First-principles data

crystal	system	theory	calculated band gap [eV]	observed
α-AgAlO2	-2.25% uniaxial strain along [1-100], other dimensions held	mTASK	2.2	unstrained AgAlO2 (R-3m): optical gap = 3.6 eV (powder, diffuse reflectance)